First-principles data

## monoclinic As3SbSn2Zn2 [#5], (100) facet, outermost layer a half layer of As, subsurface ZnSn, from the bulk band edges
DFT-HSE06 results
surface IP: 5.02 eV

## alpha-germanium selenide [#62], (100) facet, outermost layer Ge, subsurface Se, from the bulk band edges
r2SCAN+rVV10 results
surface IP: 4.87 eV
experiment: surface ionisation energy 5.12 eV (orthorhombic layered, (100) face, UPS)

## monoclinic AlBLi2O4 [#14], (100) facet, outermost layer O, subsurface Li, from the bulk band edges
DFT-HSE06 results
surface IP: 8.15 eV

## rhombohedral Pb4SeSnTe4 [#166], (11-20) facet, 4.5 Å film
DFT (LDA) results
surface IP: 4.90 eV